Calculated properties

Formula  Symmetry  System  Method  Remark  Result  experimental value
trigonal AlYN2  P3m1, No. 156  (0001) in-plane biaxial strain of +1.5%  MACE-MPA-0+D3(BJ) (machine-learned potential)  -  volume 14.3 Å³ per atom  -
hexagonal Sn2AlRh3Zr3  P-62m, No. 189  -  PBE  -  formation energy -0.69 eV per atom  -
CdHgS2  P3m1  -  PET-OMAD-S (machine-learned potential)  -  formation energy -0.41 eV per atom  -
body-centered cubic rubidium  -  -  PBE  -  density of states within about 0.2 eV of the Fermi level 0.744 states/eV per atom; mean Fermi velocity 8.814 10⁵ m/s  -
orthorhombic ordered TiGe0.5Si1.5  Amm2, No. 38  -  r2SCAN  -  formation energy -0.49 eV per atom  -
cubic copper  Fm-3m, No. 225  (001) in-plane biaxial strain of +0.75%  PBEsol  -  resistivity times mean free path, ρλ (in the basal plane) 6.518 10⁻¹⁶ Ω m²; resistivity times mean free path, ρλ (along c) 6.574 10⁻¹⁶ Ω m²; energy relative to the unstrained cell 0.333 meV/atom; mean in-plane stress, positive in tension 0.744 GPa  -
NaCl-type zirconium monoboride  Fm-3m, No. 225  keeping the ZrC lattice  LDA  -  calculated band gap 0.00 eV  unstrained ZrB (cubic, Fm-3m): band gap 0 eV (a metal, no gap)
monoclinic NbBiSr2O6  Pc, No. 7  -  HSE06  -  formation energy -2.51 eV per atom  -
sphalerite zinc(II) selenide  -  -  PBE  -  volume 23.5 Å³ per atom  volume 22.55 Å³/atom (diffraction)
monoclinic CrAgF3  C2/c, No. 15  -  r2SCAN+U  -  volume 13.5 Å³ per atom  -
GaAs:Be ([Be] = 10^19.12 cm⁻³, growth temperature 1000 °C, anion share 0.38)  -  -  HSE (33% exact exchange) defect and phase energies in mass action  -  log10 of the solubility per cm³ 20.04; supersaturation -0.482 eV  -
trigonal Cu2BaKAs2  P-3m1, No. 164  wavelength: 633, thickness: 10  r2SCAN, for the best-conducting or the mean polarisation  above a zero of ε1 at 2.19 eV that is too damped to count  energy of the lowest plasmon for the best-conducting or the mean polarisation 11.65 eV  -